Simulation summary

- Hf2TiNi2Rh2As4 in Pm: DFT (r2SCAN) formation energy per atom -0.8 eV per atom
- CoPSe in P21/c: DFT (r2SCAN) formation energy per atom -0.5 eV per atom
- AsO2 in P2_1/m, no. 11: r²SCAN+rVV10 formation energy per atom -1.2 eV per atom [experiment: As2O4 (phase not stated): formation enthalpy = -734.8 kJ/mol (298 K)]
- TaW3 in Immm, no. 71: SevenNet-0 (machine-learned potential) formation energy per atom -0.2 eV per atom
- inverse perovskite Ca3PbO: DFT (r2SCAN) formation energy per atom -1.8 eV per atom
- ordered Mg0.4Zn0.6S0.2Te0.8 in R3m, no. 160: PET-MAD-S 1.6 (machine-learned potential) formation energy per atom -0.8 eV per atom
- Co4PdFe in Pmm2, no. 25: LAK (remark: doubtful: it includes the strain energy of another functional's geometry) formation energy per atom 0.1 eV per atom
- BaMgWF7 in P2_1/c, no. 14: r²SCAN+U formation energy per atom -3.4 eV per atom
- RbHgBiCl6 in P312, no. 149: LAK (remark: doubtful: it includes the strain energy of another functional's geometry) formation energy per atom -1.3 eV per atom
- MnSnTeO6 in P-31c, no. 163: r²SCAN+U formation energy per atom -1.6 eV per atom
- ZnBe2O3 in I-4m2, no. 119: hybrid DFT (HSE06) formation energy per atom -2.3 eV per atom
- V2Pt3 in Cmcm, no. 63: hybrid DFT (HSE06) formation energy per atom -0.6 eV per atom
- HfWVTe6 in P3m1, no. 156: DFT (LDA) (remark: doubtful: it includes the strain energy of another functional's geometry) formation energy per atom -0.3 eV per atom
- TaRu2In in Fm-3m, no. 225: DFT (LDA) formation energy per atom -0.3 eV per atom
- FeTa2S6 in C2/m, no. 12: r²SCAN+rVV10 formation energy per atom -0.9 eV per atom
- hexagonal LaBr3: PET-OMat (a learned potential that was trained on PBE), at its own relaxed structure and not DFT's formation energy per atom -2.0 eV per atom [experiment: formation enthalpy = -904.3 kJ/mol (298.15 K, quoted from Cordfunke and Konings' critical assessment)]
- La5Ge3 in P6_3/mcm, no. 193: B3LYP formation energy per atom -0.8 eV per atom
- FrLiHgTe2 in I-4m2: SCAN formation energy per atom -0.9 eV per atom
- La3Ni in Pnma, no. 62: PBE+D3 formation energy per atom -0.2 eV per atom [experiment: formation enthalpy = -52.1 kJ/mol]
- CuNbAl2 in P4/mmm, no. 123: PET-OMat-S (machine-learned potential) formation energy per atom -0.3 eV per atom
- Ti4PtZn3 in Pmma, no. 51: DFT (r2SCAN) formation energy per atom -0.4 eV per atom
- Dy3AsS2 in Immm, no. 71: DFT (r2SCAN) formation energy per atom -2.2 eV per atom
- Ti3Mo in Immm: DFT (LDA) (remark: doubtful: it includes the strain energy of another functional's geometry) formation energy per atom -0.1 eV per atom
- Ni2Si(P2O7)2 in C2/c, no. 15: r²SCAN+U formation energy per atom -2.3 eV per atom